Simulation summary

* fluorite-type LuH2 (Fm-3m): r2SCAN0 average volume per atom 10.5 Å³ per atom [experiment: volume = 10.62 Å³/atom (diffraction)]
* Rb2S3 (rubidium trisulfide) (Cmc21), (110) surface, terminated by Rb over S and S, from the bulk band edges: HSE06 surface ionisation energy 4.21 eV
* double perovskite calcium orthotellurate: r2SCAN electric field gradient V_zz at Te -1.34 ×10²¹ V/m², asymmetry parameter of the electric field gradient at Te 0.65
* UCuSb2 (P21/m): r2SCAN total magnetic moment per atom 0.66 Bohr magnetons per atom
* C8H9NS (P21/c): r2SCAN+rVV10 shear modulus μ 5.9 GPa, Young modulus 15.3 GPa, negative ratio of transverse to axial strain 0.30, calculated density 1.38 g/cm³, bulk modulus B 11.8 GPa, A^U 1.3
* CaAl2Si2O8 (CAS2) (P-3c1): r2SCAN average volume per atom 12.8 Å³ per atom [experiment: CaAl2Si2O8 (P-1): volume = 12.86 Å³/atom (diffraction)]
* MgPSe3/In2Se3-oct vdW heterojunction: r2SCAN+rVV10 interfacial binding energy (E_b) 12.2 meV Å⁻², vertical distance between the layers 3.56 Å, interface dipole Δ -0.0903 eV
* Li2ZnGeBr6 (P1): r2SCAN+rVV10 average volume per atom 26.7 Å³ per atom
* Cu2O (copper(I) oxide) (Pn-3m), vacancy–hydrogen defect pair (v_{O}–H_{i}): HSE06 total spin moment for q = -1 0 μB
* Nd5Mg2 (C2/c): r2SCAN, with independent particles k_film(193 nm) 1.75, film RI at 193 nm 0.80
* Cr2Ni9Ge (P4/mmm): r2SCAN maximum ρλ over the transport axes 17.4 ×10⁻¹⁶ Ω m², current spin polarization 33 %
* Mo2WSe6 (C2/m): rev-vdW-DF2 average volume per atom 21.4 Å³ per atom
* Mg5Ta3N8 (R-3m): r2SCAN formation enthalpy -1.30 eV/atom
* BaSrAg (I4mm): r2SCAN L* 79, CIELAB red-green coordinate a* 5, CIELAB yellow-blue coordinate b* 15, CIELAB chroma C* 15
* Pb2OPo (P4/nmm): PBEsol m_h* (harmonic average over directions) 0.178 m₀
* Sc8Se (P-62m): r2SCAN C11 107 GPa, C12 41.3 GPa, C13 34.5 GPa, C33 119 GPa, C44 52.5 GPa
* Sr3Mg7In4 (C2/m): r2SCAN formation enthalpy -0.31 eV/atom
* ScZr2P2 (P4/mbm): r2SCAN abs. cross section per particle volume (small sphere in water, 400–700 nm) 13 μm²/μm³, abs. cross section per particle volume (small sphere in water, 700–1350 nm) 4.9 μm²/μm³
* NiAuSn2 (Pmmn): r2SCAN partial DOS of Ni 3d states at E_F per eV and Ni atom 0.43, partial DOS of Au 5d states at E_F per eV and Au atom 0.095, partial DOS of Sn 5s states at E_F per eV and Sn atom 0.078, partial DOS of Sn 5p states at E_F per eV and Sn atom 0.42
* BaAcO2Br (I4mm): r2SCAN+rVV10 abs(C_Q) for Br 31.2 MHz, highest NQR transition frequency for Br 15.6 MHz
* Ba3CuGa3 (C2/m): r2SCAN formation enthalpy -0.34 eV/atom
* FeGaRh2O6 (Pc): r2SCAN+U calculated Kane energy at the minimum direct band gap 0.01 eV, calculated absorption onset relative to the band gap 0.17 eV, birefringence value (Δn) at λ = 589 nm 0.592, real part of the complex refractive index at 589 nm 3.66
* VPt8 (I4/mmm): r2SCAN+rVV10 B_0 284 GPa
* Sc2AsTe (R-3m): r2SCAN Te 5s PDOS per atom integrated over occupied states 1.7, band center ε_5s − E_F of occupied Te states -12.40 eV, Te 5p PDOS per atom integrated over occupied states 4.7, band center ε_5p − E_F of occupied Te states -4.02 eV